DFT results

compound & space group & case & theory & result & experimental value \\
\hline
Ta2CoB2 & P4/mbm & - & PBE & ρ 13.08 g cm⁻³; E$_{compound}$ − E$_{competing}$ phases 45 meV atom⁻¹; cohesive energy of the solid 7.42 eV/atom; density of states at the Fermi level 0.41 per eV per atom & - \\
Rb$_2$PbSnPo$_4$ & I$\bar{4}$2m & - & r2SCAN+rVV10 & bulk modulus B$_0$ 18 GPa & - \\
zinc-blende AlAs & - & - & PBEsol & lattice parameter a 5.679 Å; ρ 3.695 g cm⁻³; average nearest-neighbor distance ⟨d$_{NN}$⟩ 2.459 Å; shortest bond length from Al to its first coordination sphere 2.459 Å; maximum first-shell bond length around aluminum 2.459 Å & a = 5.661 Å (zincblende, 298 K), density = 3.76 g/cm³ (cubic, 300 K) \\
barium tin tetrafluoride & No. 129 & - & rev-vdW-DF2 & formation enthalpy -3.23 eV/atom & - \\
Cs2Sn(OH)6 & R-3 & - & HSE06 & calculated band gap 5.58 eV & - \\
In2GaAlO6 & R3 & neutral In-on-Al antisite, 40-atom cell & HSE06@PBE & calculated widest gap in the density of states around E$_F$ 3.341 eV; calculated highest occupied to lowest unoccupied eigenvalue gap 3.341 eV & - \\
NbO$_2$Br & P2$_1$/m & - & HSE06+D3 & calculated band gap 2.79 eV & - \\
Cs$_3$MgH$_5$ & I4/mcm & - & r2SCAN & volume 24.6 Å3/atom & volume = 24.90 Å³/atom (diffraction) \\
scacchite (MnCl$_2$) & - & u: 5.8, double counting: following, kelvin: 600 & PBEsol+DMFT at 600 K with U = 5.8 eV & magnetic-ion share of the DMFT DOS at the gap edge where that share is smaller (0 if gapless or if a wide band sets the gap) 49 % & - \\
ordered MgSi$_{0.5}$Ge$_{0.5}$O$_3$ & R3 & - & RPBE & calculated band gap 3.86 eV & - \\
rocksaline MgMoN$_2$ & - & - & the RPA on the volume (on PBEsol's orbitals) & RPA atomic volume 9.70 Å3/atom & volume = 9.68 Å³/atom (298 K, diffraction) \\
BaHgTeS & Cmc2$_1$ & - & vdW-DF-cx & volume 30.8 Å3/atom & - \\
CoFe$_2$S$_4$ & Pban & - & r2SCAN & ρ 3.37 g cm⁻³; E$_{compound}$ − E$_{competing}$ phases 73 meV atom⁻¹; cohesive energy of the solid 4.17 eV/atom & - \\
LuZrHgGa$_2$ & Cmmm & - & r2SCAN & ρ 10.07 g cm⁻³; E$_{compound}$ − E$_{competing}$ phases 55 meV atom⁻¹; cohesive energy of the solid 3.78 eV/atom; density of states at the Fermi level 0.42 per eV per atom & - \\
C & Fmmm & sheet, 1 layer & rVV10 & cleavage energy E$_{cl}$ 0.42 J m⁻² & - \\
cubic (3C) SiC with aluminum doping of 10^19.2 cm⁻³, grown at 1600 °C and anion share 1 & - & - & VASP (PBEsol with hybrid band edges) & log₁₀(p/cm⁻³) 19.08; acceptor depth 0.0839 eV; dopant supersaturation -0.141 eV & - \\